DFT results

r2SCAN predicts that hexagonal titanium carbosilicide (P6_3/mmc, no. 194) has an enthalpy of formation of -0.93 eV/atom.
r2SCAN predicts that tetragonal CuF2O2Sr2 (I4/mmm, no. 139) has an enthalpy of formation of -2.90 eV/atom.
r2SCAN+rVV10 gives monoclinic Br4I3Na8 (C2/m, no. 12) an enthalpy of formation of -1.47 eV/atom.
SCAN+rVV10 gives monoclinic Cd3Mg2S3Se2 (Cm, no. 8) (remark: doubtful: it includes the strain energy of another functional's geometry) an enthalpy of formation of -1.07 eV/atom.
RPBE gives Heusler CuRh2Sn an enthalpy of formation of -0.32 eV/atom.
r2SCAN gives Co2Ni5Pd2 (C2/m) an enthalpy of formation of 0.04 eV/atom.
In experiments on Dy2O3 (Ia-3), the formation enthalpy is -1864 kJ/mol (powder, 298 K, solution calorimetry). BLYP gives Dy2O3 (Ia-3) an enthalpy of formation of -3.73 eV/atom.
MACE-MPA-0 (machine-learned potential) gives orthorhombic SSeZn2 (Pmmn, no. 59) an enthalpy of formation of -0.46 eV/atom.